At the PBEsol level, the (11-20) surface plane of sodium thiochromite (NaCrS2) in P-3m1 (film 7.0 angstroms in thickness) (remark: doubtful: the gap is so narrow that the bands may be crossed or inverted) shows a calculated E_gap of 0.07 eV. According to r²SCAN+U, KCoAsO4 in R-3 has a total magnetic moment per atom of 0.00 μ_B/atom. In experiments on it, the saturation moment per atom is 0.3143 μB (powder, in a saturating field, 2 K, SQUID magnetisation). At the PBEsol level, ScAuGe in P63mc (remark: doubtful) shows an electrical resistivity at 300 K of 53.6 μΩ cm. Experimentally, ScAuGe (P63mc) has a resistivity of 60 μΩ cm (polycrystal, 300 K). At the PBEsol+DMFT at 600 K level, Sr3VHO4 in Pmmm (double counting: following, kelvin: 600) shows a smaller of the magnetic-ion shares of the valence and conduction band edge states in DMFT, taken as 0 when no gap exists or a wide band sets it of 0.0 %. According to linear response in r²SCAN, Ra3Au2 in R-3m has an electron-phonon coupling constant λ (r2SCAN) of 0.13. At the r²SCAN+D4 level, ordered LuSBr0.5Cl0.5 in Pmm2 shows a calculated E_gap of 3.21 eV. At the r²SCAN, from the Fermi surface level, YZn3 in Pnma shows a ⟨ħω_p⟩ of 3.77 eV. At the HSE06 level, Si3H2(NH2)NCl6 in P1 shows a calculated lowest direct bandgap of 6.99 eV. According to WC, A15 Nb3Os has a cell volume per atom of 16.7 A^3/atom. When Nb3Os (Pm-3n) is measured, the volume is 16.93 Å³/atom (diffraction). At the r²SCAN level, Mo3Ni in Pm-3m shows a density of states N(E) averaged over approximately EF ± 0.2 eV of 0.777 states/eV per atom and an average vF of 5.478 10⁵ m/s. According to r²SCAN+rVV10, GdAgS2 in R-3m has a total magnetic moment per atom of 0.00 μ_B/atom. According to PBEsol, ordered RbI0.75Cl0.25 in Pm-3m has a cell volume per atom of 45.9 A^3/atom. At the PBEsol level, cubic dilithium sulfide (at 3 gigapascals) shows a lowest q = 0 optical phonon frequency ν_opt (minus sign if imaginary) of 373.7 1/cm, a Tr(κL)/3 at 300 K of 19.98 W m⁻¹ K⁻¹ and a lattice thermal conductivity (κxx + κyy + κzz)/3 at 300 K with one isotope per element of 21.02 W m⁻¹ K⁻¹. At the r²SCAN level, VWP2 in P-3m1 shows a total solar absorptance of a smooth, flat surface of 44 %, a plasmonic figure of merit −ε′/ε″ at 633 nm of 0.00 and a reflectance at 633 nm of 53 %. According to VASP (PBEsol with hybrid band edges), niobium-doped WS2 containing 17 mol% WSe2, with a dopant concentration of 10^20.49 cm⁻³, grown at 1100 °C and anion share 0.9 has a log10 hole carrier concentration (cm-3) of 20.49 and a chemical potential excess over saturation of -0.0697 eV. According to PBE, Cd3PbS2Se2 in Pm has a formation energy per atom of -0.55 eV per atom. According to PBEsol, yttrium orthoniobate (YNbO4) in P2_1 (ε = +2.25% along [001], all other strain components zero) has an orientationally averaged effective hole mass (harmonic average) of 1.862 mₑ, an energy difference ΔE with respect to the unstrained lattice of 3.867 meV/atom and a uniaxial tensile stress (negative in compression) of 4.753 GPa. According to WC, tetragonal lanthanum carbide (+1.2% (001) biaxial strain) has a density of states N(E) averaged over approximately EF ± 0.2 eV of 0.336 states/eV per atom, an average vF of 7.419 10⁵ m/s, an energy difference ΔE with respect to the unstrained lattice of 3.446 meV/atom and an avg. in-plane stress (+ = tension) of 2.651 GPa. According to r²SCAN, Ba3C2Te2 in P-3m1 has a total magnetic moment per atom of 0.00 μ_B/atom. According to r²SCAN, cesium manganese triiodide (CsMnI3) in P6_3/mmc has a total magnetic moment per atom of 0.00 μ_B/atom. According to r²SCAN+rVV10, TiSnS3 in P2_1/c has a mass density of 3.87 g/cm3, a formation energy with respect to competing phases of 26 meV/atom and a cohesive energy Ec of 4.61 eV per atom. At the r²SCAN level, TaVC in P3m1 shows a mass density of 10.92 g/cm3, a formation energy with respect to competing phases of 53 meV/atom, a cohesive energy Ec of 7.32 eV per atom and an electronic DOS g(EF) of 0.30 per eV per atom. According to r²SCAN+rVV10, BaMgTe2 in P2_1/c has a cell volume per atom of 36.8 A^3/atom. At the PBEsol level, ThAl2 in P6/mmm shows a phonon-limited resistivity along the most conductive direction at 300 K of 15.22 μΩ cm, a resistivity anisotropy ρ_max/ρ_min of 1.31, a resistivity due to phonon scattering at 77 K, calculated with Ziman's formula of 2.54 μΩ cm, a phonon-limited TCR at 300 K of 0.376 % per K, an electron momentum relaxation time at 300 K (Drude model) of 50.1 fs and an unscreened plasma energy ħω_p calculated with the PBEsol functional of 2.43 eV.